Ba2CuO2F2 (I4/mmm) by r²SCAN+U → principal component of the electric field gradient at the barium site -13.7 ×10²¹ V/m², barium electric field gradient (EFG) asymmetry parameter 0.00, modulus of the barium nuclear quadrupole coupling e²Qq/h 78.0 MHz, highest ν_NQR(Ba) 39.0 MHz, principal component of the electric field gradient at the copper site -5.11 ×10²¹ V/m², copper electric field gradient (EFG) asymmetry parameter 0.00
Pb3Ag2Zn2P4 (P-3m1) by OFR2 (remark: doubtful: it includes the strain energy of another functional's geometry) → E_f -0.02 eV/atom
fcc Ni by PET-OMat-S (machine-learned potential) → mean atomic volume 10.8 Å³ per atom [observed: volume = 10.94 Å³/atom (293 K, diffraction)]
C₈H₆O₄ (P2₁/c) by r²SCAN+rVV10 shifted to the HSE06 gap → refractive index n at 47° from [100] (λ = 589 nm) 1.76, refractive index for 589 nm light polarised parallel to the b-axis 1.84, refractive index n for 589 nm light polarised at 16° to the c axis 1.85
BiTe₂Br₄ (P1̄), (0 1 1̄) face, terminated by 2 Br over TeBr₂ by r²SCAN+rVV10 → directionally averaged tensile surface stress 0.2 N/m
LaMgAg2In2 (P-3m1) by r²SCAN → Fermi-level DOS projected onto La 5d orbitals (per eV per La atom) 1.36, Fermi-level DOS projected onto La 4f orbitals (per eV per La atom) 0.10, Fermi-level DOS projected onto Ag 4d orbitals (per eV per Ag atom) 0.072, Fermi-level DOS projected onto In 5s orbitals (per eV per In atom) 0.029, Fermi-level DOS projected onto In 5p orbitals (per eV per In atom) 0.77
Cu₂HgSnTe₄ (I4̄2m), antimony substituting for tin (SbSn) by r²SCAN+rVV10 with HSE06 band edges → (1+/0) defect level above the top of the valence band 0.31 eV, (1+/0) defect level below the bottom of the conduction band 0.08 eV
ZnRhTe (F4̄3m) by PBEsol+DMFT → largest persistent d-electron local moment in the paramagnet 0.049 Bohr magnetons, largest instantaneous d-shell magnetic moment 1.058 Bohr magnetons, quasiparticle mass renormalisation 1.071
ZrFe₄Ge₂ (Pnnm) by r²SCAN → crystallographic density D_x 7.66 g cm⁻³, decomposition energy (negative if stable) 42 meV atom⁻¹, cohesive energy (E_coh) 4.85 eV/atom, density of states at the Fermi energy 0.43 per eV per atom
Pb4CdS5 (R-3m) by LDA (remark: doubtful: the gap is so narrow that the bands may be inverted) → CBM effective mass 0.13 m_e
Fm-3m Au(100) on R-3m CuAlO2(01-12) by r²SCAN+rVV10 with HSE06 band edges (remark: this method failed a lab check: a barrier's change between two metals on one substrate) → Schottky barrier Φ_n 2.00 eV, Schottky barrier Φ_p 1.50 eV
sinoite (Si₂N₂O), [001] axis strained uniaxially by -0.5% by HSE06 → calculated minimum direct band gap 6.602 eV
Sr₆NiPd (P3̄1c) by r²SCAN → principal component of the electric field gradient at the strontium site -5.62 ×10²¹ V/m², modulus of the strontium nuclear quadrupole coupling e²Qq/h 41.5 MHz, highest ν_NQR(Sr) 6.89 MHz
Ca₄In₂N (I4₁/amd) by r²SCAN → mean interband ε″ (800–2500 nm) 10
4H-SiC (P6₃mc), silicon–scandium complex (SiC–ScSi) by HSE06 (remark: Sc_Si–Si_C(+4) may not be converged) → defect magnetic moment μ in the q = +4 state 1 Bohr magnetons
Y₇FeBr₁₂ (P1̄) by r²SCAN+rVV10 → energy separation between the spin-up and spin-down valence band maxima 0.16 eV, CBM offset between the two spin channels 0.03 eV
Zn5S4Te (I-4) by LDA (remark: doubtful: it includes the strain energy of another functional's geometry) → E_f -0.77 eV/atom
Sc₂SiSe (Cmcm) by r²SCAN → bulk modulus 93 GPa
PbSnTe2 (R-3m) by r²SCAN+rVV10 → E_hull 5 meV atom⁻¹, cohesive energy (E_coh) 3.28 eV/atom, crystallographic density D_x 7.32 g cm⁻³, formation energy with SOC -0.332 eV/atom
HfSiO₄ (I4₁/amd), fluorine interstitial defect (Fᵢ) by HSE06 → (2+/1+) defect level above the top of the valence band 0.71 eV, (2+/1+) defect level below the bottom of the conduction band 6.53 eV, (1+/1-) defect level above the top of the valence band 2.18 eV, (1+/1-) defect level below the bottom of the conduction band 5.05 eV
SmMgCo (Cmcm), (0 1 0) face by r²SCAN → electron work function 3.64 eV
Tl₃UCl₇ (P1) by r²SCAN+U → closest U–Cl contact distance 2.63 Å, closest Tl–Cl contact distance 2.97 Å
LiTlMnCl₄ (P2₁/m) by r²SCAN+U+rVV10 → CBM effective mass 1.80 m_e
Co₂FeGa (P4/mmm) by r²SCAN → ε_2^inter(0.5 eV) 20, ε_2^inter(0.75 eV) 19, ε_2^inter(1 eV) 37, ε_2^inter(1.25 eV) 30, ε_2^inter(1.5 eV) 27, ε_2^inter(2 eV) 31
fergusonite LuNbO4 (C2/c) by HSE06 → calculated lowest direct bandgap 5.32 eV, bandgap calculated with spin–orbit coupling (SOC) 5.20 eV
Na₂LiCe₃S₆ (C2/m) by HSE03 → magnetic moment 0.25 μB/atom
Cu₄Au₃Al (Immm) by r²SCAN → 400–700 nm absorption cross section per volume of a sphere in water in the small-particle limit 25 μm²/μm³, 700–1350 nm absorption cross section per volume of a sphere in water in the small-particle limit 1.5 μm²/μm³
ZnIn₂GeN₄ (Pmn2₁), temperature: 300, grain: 20 by Boltzmann equation in PET-MAD, on a structure that the potential relaxed and DFT didn't → orientationally averaged κ_ph at T = 300 K from the BTE with MLIP force constants 34.58 W/(m·K), phonon thermal conductivity in the direction of highest conductivity at 300 K from Boltzmann transport calculations with an ML potential 36.22 W/(m·K), MLIP-BTE phonon thermal conductivity at 300 K, minimised over all directions 32.61 W/(m·K), anisotropy factor κ_lat(max)/κ_lat(min) at T = 300 K from the BTE with MLIP force constants 1.11, κ_L,avg (300 K, isotopically pure, BTE, MLIP) 35.57 W/(m·K), phonon ⟨Γ/ω⟩ at 300 K (MLIP, BTE) 0.71 %
LaIrPtSn₂ (P4/nmm) by r²SCAN → reflectivity for light of wavelength 450 nm 39 %, reflectivity for light of wavelength 550 nm 44 %, reflectivity for light of wavelength 633 nm 52 %, reflectivity for light of wavelength 650 nm 54 %
Pt₃In₂Ga₂ (C2/m) by r²SCAN → mean atoms-in-molecules (AIM) basin volume for Pt 21.5 Å^3, mean atoms-in-molecules (AIM) basin volume for In 17.8 Å^3, mean atoms-in-molecules (AIM) basin volume for Ga 12.8 Å^3
Y3ScAg2 (P4/mmm), (110) surface, 7.5 Å film by r²SCAN → density of states within about 0.2 eV of the Fermi energy 1.206 states/eV per atom
Y₂PdSn (Amm2) by r²SCAN → mean atomic volume 25.2 Å³ per atom